DFT results

compound & symmetry & system & method & remark & result & experimental value \\
\hline
C1b NiMnSb & - & - & r²SCAN & - & largest atom-resolved magnetic moment 3.88 μ_B; μ_0M_s 0.93 T; abs(P(E$_F$)) 56 %; magnetic energy difference ΔE = E$_{other}$ − E$_{FM}$ (lowest-energy other order) 162 meV per magnetic atom & ordered moment 3.79 μB (for Mn, 15 K, polarized neutron scattering), saturation magnetisation 0.84 T (cubic, 298 K) \\
BaY$_2$Bi$_4$Te$_2$ (barium yttrium bismuth telluride) & P4mm & - & rev-vdW-DF2 & - & formation energy from the elements -0.87 eV per atom & - \\
Zr$_3$B$_2$C$_2$ & R-3m & - & r²SCAN & - & density 6.36 g cm⁻³; signed distance to the hull of all other phases (positive above) 37 meV/atom; crystal binding energy relative to isolated atoms 7.37 eV per atom; DOS at E$_F$ 0.14 per eV per atom & - \\
TaW2CN2 & P-6m2 & - & PET-MAD-S 1.6 (machine-learned potential) & - & cell volume per atom 10.5 A^3/atom & - \\
K2MoTe4 & I-42m & - & PBE & - & area-normalized exfoliation energy 5.5 meV Å⁻² & - \\
MnScO3 & R-3 & - & r2SCAN+U & the magnetic order is undecided & largest atom-resolved magnetic moment 4.06 μ_B; μ_0M_s 0.84 T; magnetic energy difference ΔE = E$_{other}$ − E$_{FM}$ (lowest-energy other order) 0.0 meV per magnetic atom & MnScO3 (hexagonal, P63cm): ordered moment 4 μB (for Mn, 4.2 K, approximate) \\
AgSc$_{3}$N & No. 221 & same cell size and shape as Sc$_{3}$InN & revPBE & - & calculated band-gap energy 0.00 eV & - \\
YOsSi (yttrium osmium silicide) & Pnma & - & r²SCAN & - & incompressibility 155 GPa & - \\
hexagonal LaCl$_3$ & - & -3% biaxial strain in the (0001) plane & PBEsol & - & strain-induced change in total energy 7.457 meV/atom; average in-plane stress (tensile positive) -1.470 GPa & - \\
LiAgMgI$_4$ (lithium silver magnesium iodide) & I-4 & - & r2SCAN+rVV10 & - & calculated Kane energy E$_P$ of the lowest direct interband transition 4.88 eV & - \\
B$_2$O$_3$-II & - & - & HSE06 & - & calculated direct band gap 10.89 eV & - \\
rock-salt TaC & Fm-3m & at 16 GPa & CHGNet 0.3.0 (machine-learned potential) & without LO-TO splitting & maximum zone-center phonon frequency (no LO-TO splitting) 287 cm⁻¹ & - \\
CsCd$_4$As$_3$ (cesium cadmium arsenide) & R-3m & - & r2SCAN+rVV10 & - & total magnetic moment per atom 0.00 Bohr magnetons per atom & - \\
Ag3F2 & C2/m & - & HSE06 & - & cell volume per atom 17.0 A^3/atom & - \\
brownmillerite AlFeCa$_2$O$_5$ & - & - & r²SCAN & - & density 3.74 g cm⁻³; signed distance to the hull of all other phases (positive above) 6 meV/atom; crystal binding energy relative to isolated atoms 5.82 eV per atom & density 3.72 g/cm³ (brownmillerite) \\
Li$_2$TaNbO$_6$ (lithium tantalum niobium oxide) & R3 & +0.8% uniaxial strain along [1-100] & PBEsol & - & cell volume per atom 10.6 A^3/atom & - \\